Computed values

compound & symmetry & system & theory & remark & result & observed \\
\hline
AgInTeSe & Cc & - & r2SCAN+rVV10 & - & vibrational free energy (50 K) 19 meV/atom; vibrational free energy (100 K) 10 meV/atom; vibrational free energy (200 K) -21 meV/atom; vibrational free energy (298 K) -63 meV/atom; vibrational free energy (600 K) -237 meV/atom; vibrational free energy (1000 K) -527 meV/atom & - \\
NiPt$_3$Sc$_2$Si$_4$ & P$\bar{4}$m2 & - & r2SCAN meta-GGA & - & electrons per atom (filled shells, Sc 3d) 1.8; band centre from the Fermi level (filled shells, Sc 3d) -2.22 eV; electrons per atom (filled shells, Ni 3d) 8.8; band centre from the Fermi level (filled shells, Ni 3d) -2.52 eV; electrons per atom (filled shells, Pt 5d) 8.9; band centre from the Fermi level (filled shells, Pt 5d) -4.84 eV & - \\
C$_7$H$_{16}$N$_2$O$_9$ & P2$_1$2$_1$2 & - & r2SCAN+rVV10 & - & energy above hull 110 meV/atom; cohesive energy 4.46 eV/atom; density 1.57 g/cm³ & - \\
double perovskite barium ferromolybdate & Fm$\bar{3}$m, cubic & - & r2SCAN meta-GGA & - & volume 13.1 Å³/atom & volume = 13.13 Å³/atom (diffraction) \\
NiPt & P2/m & - & vdW-DF2 & - & density of states within about 0.4 eV of the Fermi level 1.504 states/eV per atom; spin polarisation near the Fermi level -31.49 %; largest spin moment on one atom 0.649 μB & Ni0.5Pt0.5 (alloy, Fm-3m): ordered moment = 0.28 μB (for Ni, magnetic diffuse neutron scattering) \\
Ta2NiS6 & C2/m & - & r2SCAN+rVV10 & - & exfoliation energy 21.5 meV/Å²; exfoliation energy without the dispersion term 4.06 meV/Å² & - \\
α-BeO$_4$S & - & - & r2SCAN meta-GGA & - & strongest infrared line 1136 cm-1; strongest infrared line's intensity 1668 km/mol; total infrared intensity 4790 km/mol; highest polar longitudinal frequency 1270 cm-1 & - \\
Bi$_2$P$_2$Pd$_7$Sn & I4/mmm & - & r2SCAN meta-GGA & - & unscreened plasma energy of free electrons 4.49 eV; least unscreened plasma energy over polarisations 2.05 eV; lowest plasmon 14.17 eV; plasmonic quality −ε1/ε2 at 633 nm 0.56; sunlight absorbed by an opaque piece 32 %; daylight through a 10 nm film 21 % & - \\
TmRuZn & Pnma & - & r2SCAN with the coupling to phonons & - & Sommerfeld coefficient γ in r2SCAN 4.56 mJ/(mol K²) & - \\
α-KO$_8$W$_2$Y & - & - & HSE06 hybrid DFT & - & electronic permittivity 3.83; refractive index 1.96; birefringence 0.070; reflectance below the gap 0.105; electronic polarisability 18.3 Å³ per formula unit & refractive index = 2.053 (at 1060 nm, greatest principal value, Sellmeier fit to minimum-deviation measurements) \\
Ag$_4$Ba$_2$In$_3$Mg & P$\bar{4}$m2 & - & r2SCAN meta-GGA & - & volume 26.9 Å³/atom & - \\
Ca$_2$La$_4$N$_2$Sb$_3$ & I4/mmm & - & r2SCAN+rVV10 & - & states at the Fermi level per eV per atom of its element (Ca 3d) 0.048; states at the Fermi level per eV per atom of its element (La 5d) 0.55; states at the Fermi level per eV per atom of its element (La 4f) 0.049; states at the Fermi level per eV per atom of its element (Sb 5s) 0.003; states at the Fermi level per eV per atom of its element (Sb 5p) 0.12; states at the Fermi level per eV per atom of its element (N 2p) 0.029 & - \\
AuMgNaO$_4$Sn & P2$_1$/c & - & r2SCAN meta-GGA & - & shear modulus 55 GPa; Young's modulus 142 GPa & - \\
Fe$_4$Pd$_3$Pt & P4/mmm & - & MS1 & - & net magnetic moment 1.74 μB/atom & - \\
CaMoO$_3$ & Pnma & 2p3/2 core orbital of calcium & HSE06 hybrid DFT & - & binding energy from the valence band top 345.04 eV & - \\
O$_6$Pb$_2$SnZr & P4/mmm & - & r2SCAN meta-GGA & doubtful & hole mass (harmonic mean over directions) 1.642 m_e & - \\
LaGa3Ge & Cmcm & - & r2SCAN meta-GGA & - & plasma frequency 5.61 eV; rms Fermi velocity 8.53 ×10⁵ m/s; resistivity times mean free path 13.9 ×10⁻¹⁶ Ω m²; lowest plasma frequency 3.35 eV; highest plasma frequency 6.47 eV; resistivity times mean free path along best axis 10.7 ×10⁻¹⁶ Ω m² & - \\
Na$_3$S$_6$TiU$_2$ & C2/m & - & r2SCAN meta-GGA & - & volume 21.9 Å³/atom & - \\
Cd$_2$ZnC$_{10}$N$_4$O$_8$H$_{14}$Cl$_4$ & P$\bar{1}$ & - & DFT-LDA & - & calculated band gap 2.33 eV & - \\
Co$_2$Ga$_2$Mn$_2$NiPt & P$\bar{4}$m2 & - & r2SCAN meta-GGA & - & shear modulus 84.4 GPa; Young's modulus 219 GPa; Poisson ratio 0.30; density 10.2 g/cm³; hydrostatic bulk modulus 179 GPa; universal anisotropy index 1.4 & - \\
N$_5$NbSr$_5$ & Pbcm & at a temperature of 300 K & r2SCAN meta-GGA & - & lattice thermal conductivity 2.6 W/(m K); isotopically pure lattice thermal conductivity 2.6 W/(m K); lattice thermal conductivity in 100 nm grains 2.0 W/(m K); lattice thermal diffusivity 1.4 mm²/s; isochoric heat capacity 1.84 MJ/(m³ K); heat capacity weighted anharmonic linewidth percent of frequency 2.7 & - \\
TiSi & Cmcm & - & r2SCAN meta-GGA & - & density of states within about 0.2 eV of the Fermi level 0.352 states/eV per atom; mean Fermi velocity 3.421 10⁵ m/s; shear modulus (Hill average) 97.07 GPa; Young's modulus (Hill average) 240.6 GPa; Poisson's ratio (Hill average) 0.239; longitudinal speed of sound in a polycrystal 8.146 km/s & TiSi (Pnma): Young's modulus = 255 GPa (polycrystal, nanoindentation at 50 mN) \\
MgIr2 & P63/mmc & - & r2SCAN+rVV10 & - & bulk modulus 223 GPa & - \\
Ba$_3$NaNbO$_6$ & R$\bar{3}$c & - & r2SCAN meta-GGA & - & static dielectric constant 22.0 & - \\